r2SCAN+U gives Pr2NiO4 (space group I4/mmm) an electron density-of-states effective mass of 0.47 m₀, an electron effective density of states (Nc) at 300 K of 8.1e+18 per cm³, an E(next same-spin CB) − E(lowest CB) of 1.35 eV, a hole effective mass m_p* of 0.98 m₀, a density of states effective mass of holes of 3.3 m₀ and a N_v at 300 K of 1.5e+20 per cm³. In experiments on Bi2Zr2O7 (defect fluorite, Fm-3m), the band gap is 2.27 eV (powder, UV-Vis-NIR diffuse reflectance). HSEsol gives pyrochlore Bi₂Zr₂O₇ a calculated lowest direct bandgap of 3.91 eV, a calculated density of 7.91 g/cm3 and an energy relative to the most stable decomposition products of 81 meV/atom. r2SCAN+rVV10 predicts that C₁₁H₁₄N₂O₄ (space group No. 4) has a slope of E_g versus pressure of -41.2 meV/GPa, a calculated hydrostatic deformation potential of the gap (dE_g/dlnV) of 0.57 eV, a calculated volume deformation potential of the minimum direct band gap of 0.57 eV and an incompressibility K of 13.9 GPa. r2SCAN predicts that IrPt2 (space group I4/mmm) has a real part of the relative permittivity at 633 nm of -25 and an absorptive part ε_2 of the complex permittivity for 633 nm light of 26. PET-OMAD-S (machine-learned potential) predicts that HfTi₅Mo₂Ga₄ (space group No. 12) ((001) biaxial strain, ε = +0.8%) has a lowest optical-branch frequency at the BZ center (negative for an imaginary mode) of 68.27 cm-1. r2SCAN predicts that Y₂RhGe (space group No. 11) has a 4d orbital population per Y atom (occupied states) of 1.9, an E_F-referenced center of mass of the occupied Y 4d partial DOS of -1.92 eV, a 4d orbital population per Rh atom (occupied states) of 8.4, an E_F-referenced center of mass of the occupied Rh 4d partial DOS of -2.28 eV, a 4s orbital population per Ge atom (occupied states) of 1.4 and an E_F-referenced center of mass of the occupied Ge 4s partial DOS of -8.59 eV. r2SCAN gives TaNiPd₂ (space group No. 59) an abs(C_Q) for Ni of 22.7 MHz, a highest pure quadrupole resonance frequency of nickel of 11.8 MHz, a main component V_zz of the EFG tensor at Pd of -1.92 ×10²¹ V/m², a η of the EFG at Pd of 0.48, an abs(C_Q) for Pd of 30.7 MHz and a highest pure quadrupole resonance frequency of palladium of 8.85 MHz. r2SCAN+rVV10 predicts that PdS₂ (space group No. 12) (600 K) has a median speed of heat-carrying phonons along the lowest-κ direction of 1.2 km/s and a median lifetime of phonons carrying heat along the worst-conducting direction of 18 ps. r2SCAN gives Cu₂TiS₄(011) (space group No. 74) (top layer a half-occupied layer of CuTi₂, then 3 S) an average surface stress (f_xx + f_yy)/2 (positive in tension) of -0.7 N/m. r2SCAN predicts that Ca5BC4Cl3 (space group Cmcm) has an energy above the convex hull of 22 meV/atom, a cohesive energy of 5.08 eV per atom and a calculated density of 2.42 g/cm3. PBEsol gives In₂Al₃As₃P₂ (space group No. 160) ((0001) biaxial strain, ε = +0.5%) a lowest optical-branch frequency at the BZ center (negative for an imaginary mode) of 40.78 cm-1. r2SCAN gives LaMg₄Ir (space group No. 51) an ε_2 at 3 eV excluding the intraband (Drude) term of 10 and an ε_2 at 5 eV excluding the intraband (Drude) term of 5.0. r2SCAN gives Mn₃B₂ (space group No. 127) an unscreened Drude plasma energy of 3.58 eV, a smallest principal Drude plasma energy ħω_p of 3.37 eV, an energy of the lowest plasmon mode of 12.15 eV, a −Re(ε)/Im(ε) at a wavelength of 633 nm of 0.26, an α_s (opaque sample) of 38 % and a luminous transmittance T_lum for a 10 nm thin film of 21 %. r2SCAN+rVV10 predicts that amorphous Ta-Nb-O (cation ratio Ta:Nb = 86:14) (remark: a learned potential made the glass; this method failed its lab check; its conductivities tend to be low) has a k_AF (T = 300 K) of 0.687 W/m·K and a thermal diffusivity a (T = 300 K) of 0.316 mm²/s. r2SCAN gives Ba₃MnN₄ (space group No. 61) an E_form of -0.85 eV per atom. r2SCAN+U gives MnZrSnO6 (space group P42nm) an abs(C_Q) for Zr of 29.0 MHz, a highest pure quadrupole resonance frequency of zirconium of 8.39 MHz, a main component V_zz of the EFG tensor at Sn of -4.51 ×10²¹ V/m² and a η of the EFG at Sn of 0.88.